Simulation summary

rigid-ion Morse (force field) predicts that Sc$_4$TiO$_8$ (C2/m, #12) (-0.75% biaxial strain parallel to (010)) (remark: doubtful: it relaxed to a cell whose proportions differ from the given one's by over 8%) has a volume of 13.2 Å^3/atom.

r²SCAN+rVV10 predicts that CsCl-type MnRh (+2.4% biaxial strain parallel to (110)) has a volume of 14.1 Å^3/atom. As measured, unstrained MnRh (Pm-3m) has a volume of 14.10 Å³/atom (diffraction).

r²SCAN+rVV10 predicts that Pt$_3$Te$_{26}$ (C2/m, #12) has a volume of 32.2 Å^3/atom.

SevenNet-0 (machine-learned potential) predicts that Mg$_4$SSe$_3$ (Pmmm, #47) has a volume of 20.2 Å^3/atom.

DFT (r2SCAN) gives Mn2GaCr3S8 (R-3m) a volume of 18.6 Å^3/atom.

DFT (PBEsol) gives Ag$_4$Au$_5$Mn (P2/m, #10) (remark: not the ground state) a volume of 16.6 Å^3/atom.

hybrid DFT (HSE06) gives NaLi$_3$Ga$_4$Te$_8$ (P-4, #81) a volume of 31.3 Å^3/atom.

DFT (r2SCAN) predicts that TaIrGe (F-43m, #216) has a volume of 17.9 Å^3/atom.

DFT (r2SCAN) predicts that LaY3O4F4 (I4mm) has a volume of 14.0 Å^3/atom.

DFT (r2SCAN) gives NaFeAs (P4/nmm) a volume of 18.9 Å^3/atom.

r²SCAN+rVV10 gives AuGaSn (P4/nmm, #129) a volume of 21.7 Å^3/atom.

r²SCAN+rVV10 gives C$_{12}$H$_{14}$N$_2$O$_3$S (P-1, #2) a volume of 9.1 Å^3/atom.

DFT (r2SCAN) gives Mo$_6$Fe$_3$PtN$_2$ (P2$_1$, #4) a volume of 12.8 Å^3/atom.

DFT (r2SCAN) predicts that Ca$_2$Pt$_3$Ga$_5$ (Ibam, #72) has a volume of 18.6 Å^3/atom.

DFT (r2SCAN) gives Sr2ScGaS5 (Cmc21) a volume of 22.9 Å^3/atom.

DFT (r2SCAN) gives MgTiPt$_4$Zn$_2$ (P4/mmm, #123) a volume of 14.8 Å^3/atom.

DFT (r2SCAN) predicts that PtZn2Ga (P63/mmc) has a volume of 15.6 Å^3/atom.

DFT (r2SCAN) gives Cs$_2$Al$_2$P$_2$S (C2/m, #12) (-1% biaxial strain parallel to (001)) a volume of 27.6 Å^3/atom.

DFT (r2SCAN) gives cubic antiperovskite Ca3GeO (Pm-3m) (at 2 GPa) a volume of 20.4 Å^3/atom. In the lab, Ca3GeO (Pm-3m) at ambient pressure shows a volume of 21.14 Å³/atom (diffraction).

SevenNet-l3i5 (machine-learned potential) predicts that Ag$_2$SnBi (P3m1, #156) has a volume of 24.9 Å^3/atom.

r²SCAN+rVV10 predicts that GaNbWS$_5$ (P6$_3$mc, #186) has a volume of 18.7 Å^3/atom.

DFT (r2SCAN) predicts that Au$_4$SnBi (F-43m, #216) has a volume of 21.2 Å^3/atom.

SevenNet-0 (machine-learned potential) gives Ti$_5$MoFe$_6$ (Immm, #71) (uniaxial strain ε = +2.4% along [100]) (remark: doubtful: it relaxed to a cell whose proportions differ from the given one's by over 8%) a volume of 13.3 Å^3/atom.

r²SCAN+rVV10 predicts that K$_3$LaY$_2$Te$_6$ (C2/m, #12) has a volume of 36.1 Å^3/atom.